First-principles data

At the r2SCAN+rVV10 level, WS$_{2}$(0001) [P6$_{3}$/mmc] covered by Au(111) [Fm$\bar{3}$m] shows a minimum distance across the interface d$_{min}$ of 2.98 Å and an interfacial dipole shift of 0.63 eV.
At the r²SCAN level, SrZn$_{2}$In (#51) shows a σ$_{abs}$/V for a small spherical nanoparticle in water at λ = 400–700 nm of 17 μm²/μm³ and a σ$_{abs}$/V for a small spherical nanoparticle in water at λ = 700–1350 nm of 5.3 μm²/μm³.
At the r²SCAN level, Hf$_{2}$CoIr$_{2}$NiAl$_{2}$ (#115) shows a transverse sound velocity v$_{t}$ of the polycrystalline aggregate of 2.404 km s⁻¹ and a Θ$_{D}$ (elastic) of 326.8 K.
According to r²SCAN, Cu2ZnZrS4 (I-42m) has a formation energy from the elements of -0.95 eV/atom.
At the GGA-PBEsol level, Ti$_{3}$Ru (#225) shows a DOS within ~0.2 eV of E$_{F}$ of 1.657 states/eV per atom, a ⟨v$_{F}$⟩ of 3.058 10⁵ m/s, a near-E$_{F}$ spin polarization of -6.59 %, a G$_{H}$ of 44.14 GPa, an E$_{VRH}$ of 120.0 GPa and a largest atomic spin magnetic moment of 0.541 μB.
According to r²SCAN, Hf$_{4}$CrZn$_{3}$ (#123) has a bare intraband plasma frequency ħω_p of 2.78 eV, a minimum unscreened plasma energy over polarizations of 1.49 eV, a lowest-energy plasmon of 16.27 eV, a solar absorptance at zero transmittance of 47 %, a T$_{lum}$ (film thickness 10 nm) of 20 % and a spectral width of the hyperbolic regime of 0.00 eV.
At the r²SCAN level, ZnTaNbO$_{6}$ (#18) shows an electron effective mass along the a axis of 5.4 m0, an electron effective mass along the b axis of 13 m0 and an electron effective mass along the c axis of 36 m0.
According to r2SCAN+rVV10, Si(111) [Fd$\bar{3}$m] covered by Ag$_{2}$SiS$_{3}$(10$\bar{1}$) [P2$_{1}$/c] has a minimum distance across the interface d$_{min}$ of 2.20 Å.
At the r²SCAN level, LaAlSi (#109) shows a wavelength at the reflectance minimum of 510 nm and a reflectance at the dip of 42 %.
At the r²SCAN level, Sc$_{2}$ZrSe (#63) shows a Zr NQCC (absolute value) of 41.2 MHz, a maximum zirconium nuclear quadrupole resonance (NQR) frequency of 11.7 MHz, an electric field gradient (EFG) V$_{zz}$ at selenium nuclei of -6.83 ×10²¹ V/m² and a η of the EFG at Se of 0.64.
According to r²SCAN, Ca2AlSn2 (C2/m) has a real relative permittivity (n² − k²) at 633 nm of 6.4 and an ε$_{2}$ at 633 nm of 20.
According to r2SCAN+rVV10, P63/mmc Hf(10-11) on I41/amd Sn(100) has an ideal work of separation of 3.11 J m-2, a minimum distance across the interface d$_{min}$ of 2.99 Å and a work function difference (film minus the substrate) of -0.09 eV.
According to r²SCAN, La$_{2}$Pt$_{2}$Au$_{3}$ (#12) has a mean ε2 over 800–2500 nm (interband only, no Drude term) of 28.
At the r2SCAN with HSE06 band edges level, the point defect P$_{i}$ in LiBeP (#129) (at the chemical potential limit most favorable to the defect) shows a formation energy in the +1 charge state with the Fermi level at the valence band maximum of 2.67 eV, a formation energy in the 0 charge state with the Fermi level at the valence band maximum of 3.58 eV and a formation energy in the -1 charge state with the Fermi level at the valence band maximum of 4.22 eV.
According to r2SCAN+rVV10 with HSE06 band edges, Pmn21 Ag3PS4(010) on C2/c MgGeO3(11-1) has a valence-band edge of the film above that of the substrate of 0.671 eV and a conduction-band edge of the film above that of the substrate of -1.62 eV.
According to r²SCAN, Cs$_{2}$ZrO$_{3}$ (#63) has a bulk modulus divided by modulus of rigidity of 2.33, a longitudinal sound velocity of 3.77 km s⁻¹, a speed of sound (transverse waves) of 1.97 km s⁻¹, an average speed of sound of 2.20 km s⁻¹, a Debye temperature of 235 K and a κ$_{L}$,min of 0.55 W/m-K.
At the r2SCAN+D3(BJ) level, a neutral Pd vacancy in Sc5PtPd2 (Fmmm) (32-atom cell, from the pure elements) shows an E$_{f}$ of 2.04 eV.
At the r²SCAN level, Pt$_{3}$Au (#166) shows an interband imaginary permittivity ε″ at 0.5 eV of 125, an interband imaginary permittivity ε″ at 0.75 eV of 72, an interband imaginary permittivity ε″ at 1 eV of 43, an interband imaginary permittivity ε″ at 1.25 eV of 31, an interband imaginary permittivity ε″ at 1.5 eV of 26 and an interband imaginary permittivity ε″ at 2 eV of 20.
According to HSE06, Cu2AgIn4 (R-3m) has a formation energy from the elements of -0.01 eV/atom.
According to HSE06, W$_{4}$AlB (#97) has a volume of 13.6 Å³ per atom.
According to MN15-L, Cd3ZnS3Te (Pm) has a calculated band gap of 1.26 eV.
At the r2SCAN+rVV10 with HSE06 band edges level, the point defect Se$_{P}$ in AgP$_{15}$ (#2) (Wyckoff site 2i, x = 0.37, y = 0.55, z = 0.63) shows an ε(1+/0) − E$_{v}$ of 1.11 eV, an E$_{c}$ − ε(1+/0) of 0.54 eV, an ε(0/1−) − E$_{v}$ of 1.24 eV and an E$_{c}$ − ε(0/1−) of 0.41 eV.
At the r²SCAN level, Sr$_{2}$Pd$_{4}$AuSb$_{3}$ (#115) shows an electronic density of states at the Fermi level N(E$_{F}$) of 0.43 per eV per atom.
At the GGA-PBEsol level, PbLiSeF (#129) shows a reciprocal of the direction-averaged inverse hole effective mass of 0.770 m0, a G$_{H}$ of 24.67 GPa, an E$_{VRH}$ of 64.13 GPa, a C11 of 96.52 GPa and a C12 of 36.72 GPa.
At the r2SCAN+rVV10 level, MgIn$_{2}$Te$_{4}$ (#111) shows an electric field gradient (EFG) V$_{zz}$ at magnesium nuclei of 0.20 ×10²¹ V/m², a η of the EFG at Mg of 0.00, a Mg NQCC (absolute value) of 0.975 MHz, a maximum magnesium nuclear quadrupole resonance (NQR) frequency of 0.292 MHz, an electric field gradient (EFG) V$_{zz}$ at indium nuclei of 1.75 ×10²¹ V/m² and a η of the EFG at In of 0.19.
At the PBE0 level, RuIn$_{3}$ (#136) (r2SCAN-optimized structure) shows a calculated band gap of 1.15 eV.
According to WC, Hf$_{2}$FeIn (#123) has a DOS within ~0.2 eV of E$_{F}$ of 0.966 states/eV per atom.
At the PET-OMat-S (machine-learned potential) level, LaLiCu2Ni2 (P-3m1) shows a G$_{H}$ of 20.48 GPa, an E$_{VRH}$ of 56.43 GPa, a C11 of 110.3 GPa, a C12 of 71.30 GPa, a C13 of 47.43 GPa and a C33 of 137.4 GPa.
According to r²SCAN, ZnTiTeO6 (P-31c) has a high-frequency dielectric constant of 4.71, an ε$_{ion}$ of 17.4, an index of refraction of 2.17, a birefringence δ of 0.324, an optical reflectivity at photon energies below E$_{g}$ of 0.136 and a high-frequency polarizability α$_{∞}$ of 13.2 Å³ per formula unit.
At the r2SCAN+U level, CeOCl (#129) shows a calculated smallest valence-to-conduction band separation at the same k-point of 1.29 eV. When it is measured, the band gap is 3.05 eV (optical).
According to GGA-PBEsol, the neutral Cl self-interstitial (Cl(i)) in NaK2SbCl6 (R3) (30-atom cell, from the pure elements) has an E$_{f}$ of 0.43 eV.
At the r²SCAN level, ZrTi$_{2}$Te (#63) shows a mean ε2 over 800–2500 nm (interband only, no Drude term) of 43.